alpha-SnS (Pnma): theory against experiment

### Poisson's ratio
| source | value | notes |
|---|---|---|
| rev-vdW-DF2 | 0.236 | calculated |
| LDA | 0.249 | calculated |
| rVV10 | 0.26 | calculated |
| r²SCAN | 0.212 | calculated |
| r2SCAN+rVV10 | 0.226 | calculated |
| experiment | 0.251 | polycrystal, 97% dense, ultrasonic longitudinal and transverse speeds |
| experiment | 0.37 | ultrasonic pulse echo |

### Electronic dielectric constant
| source | value | notes |
|---|---|---|
| r2SCAN+rVV10 | 12.4 | calculated |
| RPBE | 9.09 | calculated |
| r2SCAN with independent particles and optB86b-vdW's gap | 15 | calculated |
| PBE0 | 10.5 | calculated |
| GGA-PBEsol | 18.3 | calculated |
| GGA-PBE | 13.3 | calculated |
| r2SCAN+rVV10 shifted to the HSE06 gap | 12.2 | calculated |
| r2SCAN and r2SCAN+rVV10 | 12.5 | calculated |
| r²SCAN | 12.45 | calculated |
| PBE+D3 | 16.8 | calculated |
| r2SCAN with independent particles and vdW-DF3-opt2's gap | 15.04 | calculated |
| LDA | 19.7 | calculated |
| HSE | 11.1 | calculated |
| HSE06, on the structure from r2SCAN+rVV10 | 11.89 | calculated |
| experiment | 14 | single crystal, along c, 300 K, oscillator fit to polarised far-infrared reflectivity |

### Density
| source | value | notes |
|---|---|---|
| rVV10 | 4.822 g/cm³ | calculated |
| vdW-DF3-opt2 | 5.13 g/cm³ | calculated |
| r2SCAN+D4 | 4.77 g/cm³ | calculated |
| optB86b-vdW | 5.13 g/cm³ | calculated |
| GGA-PBE | 4.897 g/cm³ | calculated |
| rev-vdW-DF2 | 5.088 g/cm³ | calculated |
| optB88-vdW | 4.94 g/cm³ | calculated |
| HSE | 4.942 g/cm³ | calculated |
| r²SCAN | 4.9 g/cm³ | calculated |
| r2SCAN+rVV10 | 5.1 g/cm³ | calculated |
| experiment | 5.197 g/cm³ | herzenbergite, calculated from X-ray cell |
| experiment | 5.08 g/cm³ | orthorhombic |

### Lattice thermal conductivity at 300 K
| source | value | notes |
|---|---|---|
| r²SCAN | 2.655 W/(m K) | calculated |
| r2SCAN+rVV10 | 2.5 W/(m K) | calculated |
| Boltzmann equation in r2SCAN+rVV10 | 2.47 W/(m K) | calculated |
| PET-OMat-S (machine-learned potential) | 1.643 W/(m K) | calculated |
| experiment | 2.42 W/(m K) | thermal conductivity, single crystal, 300 K, light flash and DSC |
| experiment | 1.23 W/(m K) | thermal conductivity, polycrystal, 295 K, less the electrons' part, laser flash |
| experiment | 1.918 W/(m K) | thermal conductivity, polycrystal, 99% dense, 323 K, total conductivity from thermal diffusivity |
| experiment | 3.03 W/(m K) | thermal conductivity, single crystal, 298 K, lattice part, before Se alloying |

### Band gap
| source | value | notes |
|---|---|---|
| r2SCAN+D4 | 1.04 eV | calculated |
| MS-B86bl | 1.00 eV | calculated |
| GW (G0W0 from PBE) | 1.06 eV | calculated |
| PBE+D3 | 0.66 eV | calculated |
| r²SCAN | 1.17 eV | calculated |
| GW (G0W0 from r2SCAN) | 1.38 eV | calculated |
| HSE06@PBE | 1.41 eV | calculated |
| GGA-PBEsol | 0.58 eV | calculated |
| GGA-PBE | 0.91 eV | calculated |
| r2SCANh | 1.55 eV | calculated |
| HSE | 1.19 eV | calculated |
| LC-ωPBE | 5.37 eV | calculated |
| LDA | 0.73 eV | calculated |
| PBE0 | 1.93 eV | calculated |
| experiment | 1.1 eV | orthorhombic, approximate |
| experiment | 1.08 eV | orthorhombic |
| experiment | 1.07 eV | - |
| experiment | 1.15 eV | orthorhombic layered, 80 K, optical absorption |

### Electron mobility at 300 K
| source | value | notes |
|---|---|---|
| PBEsol on HSE06 bands with spin–orbit coupling | 207.5 cm²/(V s) | calculated |
| experiment | 8.3 cm²/(V s) | polycrystal, n-type, grain-boundary scattering present |
| experiment | 92 cm²/(V s) | single crystal, 1.7e+18 carriers per cm³, 298 K, n-type, S-deficient SnS1-x (Sn:S about 1:0.96) |
| experiment | 13 cm²/(V s) | orthorhombic |

### Entropy at 300 K
| source | value | notes |
|---|---|---|
| r²SCAN | 77.16 J/(K mol SnS) | calculated |
| experiment | 77 J/(mol K) | standard entropy, 298 K, marked uncertain |
| experiment | 18.36 cal/(mol K) | standard entropy, herzenbergite, 298.15 K |
| experiment | 76.99 J/(mol K) | standard entropy, 298 K |

### Cohesive energy
| source | value | notes |
|---|---|---|
| r2SCAN+rVV10 | 3.79 eV/atom | calculated |
| AFQMC, on the r2SCAN+rVV10 structure | 3.77 eV/atom | calculated |
| RPA, on the r2SCAN+rVV10 structure | 3.56 eV/atom | calculated |
| AFQMC on cohesion (with the RPA's size correction) | 3.768 eV/atom | calculated |
| diffusion Monte Carlo on cohesion (with LDA's fixed nodes) | 3.63 eV/atom | calculated |
| r²SCAN | 3.58 eV/atom | calculated |
| diffusion Monte Carlo, on the r2SCAN+rVV10 structure | 3.66 eV/atom | calculated |
| the RPA on formation and cohesion (on r2SCAN's orbitals) | 3.55 eV/atom | calculated |
| GGA-PBE | 3.57 eV/atom | calculated |
| experiment | 682 kJ/mol, or 3.53 eV per atom | heats of formation |

### Direct gap
| source | value | notes |
|---|---|---|
| r²SCAN | 1.47 eV | calculated |
| mBEEF | 1.50 eV | calculated |
| HSE06@PBE | 1.59 eV | calculated |
| BLYP | 1.70 eV | calculated |
| mBJ | 1.60 eV | calculated |
| PBE0 | 2.30 eV | calculated |
| TASK | 2.22 eV | calculated |
| GGA-PBEsol | 0.68 eV | calculated |
| GGA-PBE | 1.08 eV | calculated |
| optB86b-vdW | 0.91 eV | calculated |
| r2SCAN-L | 1.42 eV | calculated |
| RPBE | 1.60 eV | calculated |
| r2SCAN+rVV10 | 1.26 eV | calculated |
| GW (G0W0 from PBE) | 1.37 eV | calculated |
| experiment | 1.33 eV | smallest direct gap, orthorhombic layered, single crystal, 300 K, spectroscopic ellipsometry |
| experiment | 1.3 eV | smallest direct gap, orthorhombic, bulk |